{"formula": "anatase titania", "sg": "I41/amd", "case": "Nb_Ti-Mg_Ti", "xc": "HSE06 hybrid DFT", "remark": "the host may rearrange around Mg_Ti–Nb_Ti(+2); the host may rearrange around Mg_Ti(+1)", "binding energy of the complex for Mg_Ti¹⁺ + Nb_Ti¹⁺ ⇌ (Mg_Ti-Nb_Ti)²⁺ (energy cost of separating the pair) [eV]": 0.00}
{"formula": "rhombohedral SnZn2Sr2N4", "sg": "R-3m", "xc": "r2SCAN meta-GGA", "volume per atom [Å3/atom]": 13.9}
{"formula": "monolayer h-BN on Bi(01-12)", "xc": "r2SCAN+rVV10", "unrelaxed work of adhesion [J/m²]": 0.275, "equilibrium interlayer distance deq [angstrom]": 3.675, "WF of the contact [eV]": 4.185, "vacuum-level shift ΔE_vac upon sheet adsorption [eV]": -0.315}
{"formula": "monoclinic Bi2BaB4O10", "sg": "P21/c", "xc": "r2SCAN meta-GGA", "wavenumber ν̃ of the most intense IR line [1/cm]": 883, "intensity of the strongest IR band [km/mol]": 1289, "summed IR intensity ΣI_IR [km/mol]": 16520, "highest infrared-active longitudinal optical mode frequency [1/cm]": 1392}
{"formula": "monoclinic PdCa2K3O6", "sg": "C2/m", "xc": "r2SCAN meta-GGA", "potassium 3p occupation number per atom": 5.9, "K 3p-band center vs. EF (occupied states) [eV]": -12.63, "palladium 4d occupation number per atom": 7.8, "Pd 4d-band center vs. EF (occupied states) [eV]": -3.88, "oxygen 2p occupation number per atom": 5.1, "O 2p-band center vs. EF (occupied states) [eV]": -1.55}
{"formula": "orthorhombic Au2Pd2Ca5", "sg": "Cmce", "xc": "r2SCAN meta-GGA", "EFG tensor eigenvalue Vzz for Pd [×10²¹ V/m²]": -6.30, "asymmetry parameter η of the Pd EFG tensor": 0.21, "magnitude of the Pd quadrupole coupling constant [MHz]": 101, "highest nuclear quadrupole resonance frequency of palladium [MHz]": 29.9}
{"formula": "triclinic Co3Fe", "sg": "P-1", "xc": "r2SCAN meta-GGA", "elastic constant C24 [GPa]": -22.9, "elastic constant C25 [GPa]": -11.2, "elastic constant C26 [GPa]": -39.1, "elastic constant C34 [GPa]": 31.5, "elastic constant C35 [GPa]": -31.1, "elastic constant C36 [GPa]": 13.2}
{"formula": "MgSe", "sg": "P63/mmc", "experiment": "MgSe (zinc blende, F-43m): band gap 4.05 eV (300 K)", "xc": "r2SCAN+rVV10", "calculated E_gap [eV]": 2.66}
{"formula": "tetragonal PdRhLaGe2", "sg": "P4/nmm", "xc": "r2SCAN meta-GGA", "EFG tensor eigenvalue Vzz for La [×10²¹ V/m²]": 1.94, "asymmetry parameter η of the La EFG tensor": 0.00, "magnitude of the La quadrupole coupling constant [MHz]": 9.65, "highest nuclear quadrupole resonance frequency of lanthanum [MHz]": 2.07, "EFG tensor eigenvalue Vzz for Rh [×10²¹ V/m²]": -1.32, "asymmetry parameter η of the Rh EFG tensor": 0.00}
{"formula": "CuGaSe2(110) [I-42d] deposited on CdTe(110) [F-43m]", "xc": "r2SCAN+rVV10", "W_sep [J/m²]": 0.30, "shortest distance across the interface [angstrom]": 2.70, "interfacial dipole [eV]": 0.43}
{"formula": "rhombohedral NiLa2Ba", "sg": "R3m", "xc": "r2SCAN meta-GGA", "mean Ba Bader volume [Å3]": 49.6, "mean La Bader volume [Å3]": 38.0, "mean Ni Bader volume [Å3]": 29.5}
{"formula": "ZrTiN2", "sg": "R-3m", "xc": "r2SCAN meta-GGA", "superconducting energy gap [meV]": 2.1, "relative spread of the superconducting gap [%]": 39, "λL [nm]": 36, "SC coherence length (ξ) [nm]": 43, "electronic specific heat coefficient γ including electron-phonon enhancement [mJ/(K² mol of formula units)]": 6.6, "total density of states at EF (spin up + spin down) [per eV per atom]": 0.39}
{"formula": "GdFeO3-type monostrontium ruthenate", "experiment": "SrRuO3 (Pnma): plasma energy 3.41 eV (film, Drude-Lorentz fit to ellipsometry)", "xc": "r2SCAN meta-GGA", "plasma frequency [eV]": 2.93, "RMS Fermi velocity [×10⁵ m/s]": 4.19, "product of resistivity and mean free path [×10⁻¹⁶ Ω m²]": 24.8, "minimum plasma frequency [eV]": 2.85, "largest principal plasma frequency [eV]": 3.04, "resistivity × MFP along the best axis [×10⁻¹⁶ Ω m²]": 23.8}
{"formula": "rhombohedral ordered GaAs0.8Sb0.2", "sg": "R3m", "xc": "DFT (PBEsol)", "lowest optical phonon frequency at Γ (imaginary shown as negative) [1/cm]": 37.35}
{"formula": "orthorhombic PtY2La", "sg": "Pnma", "xc": "r2SCAN meta-GGA", "plasma frequency [eV]": 1.56, "RMS Fermi velocity [×10⁵ m/s]": 1.95, "product of resistivity and mean free path [×10⁻¹⁶ Ω m²]": 42.4, "minimum plasma frequency [eV]": 1.37, "largest principal plasma frequency [eV]": 1.81, "resistivity × MFP along the best axis [×10⁻¹⁶ Ω m²]": 33.3}
{"formula": "orthorhombic W6Ta5Hf", "sg": "Immm", "xc": "r2SCAN meta-GGA", "spectral reflectance R(λ) at 450 nm [%]": 46, "spectral reflectance R(λ) at 550 nm [%]": 46, "spectral reflectance R(λ) at 633 nm [%]": 51, "spectral reflectance R(λ) at 650 nm [%]": 53}
{"formula": "monoclinic SrP3", "sg": "C2/m", "case": "As_P, 8j site at (0.15, 0.25, 0.99), most favorable growth conditions for the defect", "xc": "r2SCAN with HSE06 band edges", "formation energy at the VBM for charge state +2 [eV]": 0.59, "formation energy at the VBM for charge state +1 [eV]": 0.22, "formation energy at the VBM for charge state 0 [eV]": 0.07}
{"formula": "Sr2LiSi", "sg": "Amm2", "case": "on the lattice of Sr2CuSi", "xc": "rev-vdW-DF2", "near-Fermi-level density of states (DOS, window half-width ≈ 0.2 eV) [states/eV per atom]": 0.675, "average band velocity magnitude at EF [10⁵ m/s]": 2.693}
{"formula": "NaTlHgS2", "sg": "C2/m", "xc": "HSE06 hybrid DFT", "calculated Eg (direct) [eV]": 1.82, "calculated Eg (with SOC) [eV]": 1.55, "calculated minimum direct band gap with spin-orbit coupling [eV]": 1.79}
{"formula": "Hg4S3Te", "sg": "Amm2", "xc": "PET-MAD-S 1.6 (machine-learned potential)", "formation energy per atom [eV/atom]": -0.19}
{"formula": "Mn4FeZnN2", "sg": "P-6m2", "xc": "r2SCAN meta-GGA", "highest spin moment in any atom-centred sphere [μ_B]": 3.04}
{"formula": "Al3BNP3", "sg": "Cm", "xc": "MACE-MPA-0 (machine-learned potential)", "formation energy per atom [eV/atom]": -0.46}
{"formula": "tetragonal BeCN2", "sg": "I-4m2", "case": "300 K", "xc": "r2SCAN meta-GGA", "lattice thermal conductivity κL of an individual 100 nm crystallite along the a axis [W/m·K]": 42, "phonon thermal conductivity in the b direction inside one 100 nm grain [W/m·K]": 42, "lattice contribution to the thermal conductivity along c within one grain of size 100 nm [W/m·K]": 30}
{"formula": "tetragonal NiCaSb2", "sg": "P4/nmm", "case": "Sb_Ni⁰, 32-atom cell, chemical potentials of the pure elements", "xc": "DFT-LDA", "remark": "doubtful: it includes the strain energy of another functional's geometry", "formation energy E_f [eV]": 1.36}